Calculated properties

Q: What does PBEsol give for O3-NaScO2?
A: The minimum optical phonon frequency ω_min at the Γ point (imaginary modes negative) is 167.0 cm⁻¹, the average linear thermal expansion coefficient at 300 K is 13.27 ppm/°C, the linear thermal expansion coefficient perpendicular to the c axis at 300 K is 10.34 ppm/°C, the linear thermal expansivity along c at 300 K is 19.15 ppm/°C, the thermodynamic Grüneisen parameter γth at 300 K is 1.499 and the Cp (300 K) is 81.88 J/(mol K).

As measured, HfPd2Al (cubic Heusler, Fm-3m) at ambient pressure has a linear thermal expansion coefficient of 14 10⁻⁶/K (293 to 723 K, high-temperature powder x-ray diffraction).
Q: What does PET-OMAD-S (machine-learned potential) give for Heusler HfPd2Al in Fm-3m (at 16 GPa)?
A: The minimum optical phonon frequency ω_min at the Γ point (imaginary modes negative) is 113.2 cm⁻¹, the average linear thermal expansion coefficient at 300 K is 8.291 ppm/°C, the thermodynamic Grüneisen parameter γth at 300 K is 2.170, the Cp (300 K) is 95.28 J/(mol K) and the S(298.15 K) is 144.92 J/(mol K).

When PtSn (P63/mmc) at ambient pressure is measured, the heat capacity is 50.2 J/(mol K) (298.15 K).
Q: What does PET-OMAD-S (machine-learned potential) give for NiAs-type PtSn in P63/mmc (at 6 GPa)?
A: The minimum optical phonon frequency ω_min at the Γ point (imaginary modes negative) is 90.06 cm⁻¹, the average linear thermal expansion coefficient at 300 K is 8.701 ppm/°C, the linear thermal expansion coefficient perpendicular to the c axis at 300 K is 9.701 ppm/°C, the linear thermal expansivity along c at 300 K is 6.702 ppm/°C, the thermodynamic Grüneisen parameter γth at 300 K is 2.098 and the Cp (300 K) is 48.90 J/(mol K).

Task: estimate the PBEsol result for cubic ZrOS.
Answer: minimum optical phonon frequency ω_min at the Γ point (imaginary modes negative) 137.5 cm⁻¹, average linear thermal expansion coefficient at 300 K 5.323 ppm/°C, thermodynamic Grüneisen parameter γth at 300 K 1.027, Cp (300 K) 62.10 J/(mol K) and S(298.15 K) 64.17 J/(mol K)

In the lab, PtSb2 (Pa-3) shows a heat capacity of 68.6 J/(mol K) (298.15 K).
Q: What does PBEsol give for pyrite-type PtSb2 in Pa-3?
A: The minimum optical phonon frequency ω_min at the Γ point (imaginary modes negative) is 74.01 cm⁻¹, the average linear thermal expansion coefficient at 300 K is 7.981 ppm/°C, the thermodynamic Grüneisen parameter γth at 300 K is 1.636, the Cp (300 K) is 72.96 J/(mol K) and the S(298.15 K) is 111.09 J/(mol K).

In experiments on Cu2Sb (P4/nmm), the heat capacity is 76.6 J/(mol K) (298 K) and the standard entropy is 30.23 cal/(mol K) (298 K).
Q: What does PET-OMAD-S (machine-learned potential) give for cuprostibite (Cu2Sb)?
A: The minimum optical phonon frequency ω_min at the Γ point (imaginary modes negative) is 75.14 cm⁻¹, the average linear thermal expansion coefficient at 300 K is 21.18 ppm/°C, the thermodynamic Grüneisen parameter γth at 300 K is 2.428, the Cp (300 K) is 75.75 J/(mol K) and the S(298.15 K) is 120.36 J/(mol K).

Q: What does PBEsol give for NaZnAs in P4/nmm?
A: The minimum optical phonon frequency ω_min at the Γ point (imaginary modes negative) is 68.15 cm⁻¹, the average linear thermal expansion coefficient at 300 K is 22.19 ppm/°C, the linear thermal expansion coefficient perpendicular to the c axis at 300 K is 20.92 ppm/°C, the linear thermal expansivity along c at 300 K is 24.74 ppm/°C, the thermodynamic Grüneisen parameter γth at 300 K is 1.412 and the Cp (300 K) is 73.89 J/(mol K).

Q: What does PBE give for KMgH3 in Pm-3m?
A: The minimum optical phonon frequency ω_min at the Γ point (imaginary modes negative) is 183.6 cm⁻¹, the average linear thermal expansion coefficient at 300 K is 19.43 ppm/°C, the thermodynamic Grüneisen parameter γth at 300 K is 1.106, the Cp (300 K) is 74.05 J/(mol K) and the S(298.15 K) is 73.55 J/(mol K).